According to GGA-PBEsol, AlMnSi (I4mm) has a wavenumber of the lowest-lying optical phonon at the Brillouin zone centre (negative if imaginary) of 304.4 cm^-1.
At the r²SCAN level, FeTiSi (Pnma) shows a V/N of 13 Å^3/atom. As measured, FeTiSi (Ima2) has a volume of 13.23 Å³/atom (diffraction).
According to r²SCAN, Al₂Fe₅W (I4/mmm) has an EFG tensor eigenvalue Vzz for W of -2.66 ×10²¹ V/m², a W quadrupolar asymmetry parameter ηQ of 0.13, an EFG tensor eigenvalue Vzz for Al of -0.91 ×10²¹ V/m², an Al quadrupolar asymmetry parameter ηQ of 0.06, an absolute value of the nuclear quadrupole coupling constant of aluminum of 3.21 MHz and a max. NQR freq. (Al) of 0.963 MHz.
According to HSE, an Al_In center in corundum-type In₂O₃ has a transition level ε(0/+1) measured from the VBM of 0.65 eV and a transition level ε(0/+1) measured down from the CBM of 2.09 eV.
At the r²SCAN with spin–orbit coupling level, C12H13NO3 (P21) shows a valence-band spin splitting of 0.00 meV and a conduction-electron spin splitting of 0.00 meV.
According to r²SCAN, the (11-21) surface of AgMg2InO4 (P-3m1) has a surface energy of 1.4 J/m2.
According to r²SCAN+rVV10, MoNbTa₂Te₈ (Imm2) has a density ρ of 8.04 g/cm³.
According to HSE06 with r²SCAN's spin-orbit shift, a Bi₂Se₃/WSi₂N₄ heterobilayer has a computed band gap Eg of WSi₂N₄ of 2.73 eV and a computed band gap Eg of Bi₂Se₃ of 0.915 eV.
According to r²SCAN+rVV10, CaSr₂Cl₆ (P4₂/mnm) has an energy offset between the first and second valence bands of 0.00 eV.
At the r²SCAN level, ordered CuSiAs₀.₅P₁.₅ (C2) shows an average frequency weighted by the Cu partial VDOS of 160 cm^-1, an average frequency weighted by the Si partial VDOS of 324 cm^-1, an average frequency weighted by the As partial VDOS of 172 cm^-1 and an average frequency weighted by the P partial VDOS of 297 cm^-1.
According to r²SCAN, RbGeF₅ (P4/mmm) has a shortest Ge–F bond length of 1.76 Å and a shortest Rb–F bond length of 2.88 Å.
According to BEEF-vdW, CdO (Fm-3m) has a ΔEf of -1.1 eV/atom. Experiment gives it a formation enthalpy of -258.2 kJ/mol (monteponite).
At the r²SCAN level, V₂BiYO₈ (I4̄m2) shows a powder SHG coefficient of 2.36 pm/V, a maximum SHG coefficient d for parallel pump and harmonic polarizations of 3.22 pm/V and a Miller's delta of 0.048 pm/V.
At the r²SCAN+rVV10 level, SnPb₃Te₄ (P4/mmm) shows a shear elastic modulus of 28.4 GPa, a Young's modulus of elasticity of 70.5 GPa, a ν of 0.24, a density ρ of 7.73 g/cm³, a bulk modulus −V(∂P/∂V) of 45.0 GPa and a Ranganathan–Ostoja-Starzewski anisotropy index of 2.5.
At the r²SCAN+rVV10 level, a film of A15 Cr₃Si(100) on tetragonal Zr₂Ni(110) shows a work of separation of 4.46 J/m2, a shortest nearest-neighbour distance across the interface of 2.43 Å and a contact potential difference Φ(Cr₃Si) − Φ(Zr₂Ni) of 0.55 eV.
According to r²SCAN, against HSE06's band edges, a Hᵢ center in YGG (Ga₅Y₃O₁₂) has a donor energy level below the bottom of the conduction band of 0.99 eV, an ionization energy of the deepest defect level, measured from the nearer band edge of 0.99 eV, an EA − EV of 4.36 eV and a ΔE_form(H_i, q = +1, EF = E_VBM) for a H₂ gas reservoir of -2.06 eV.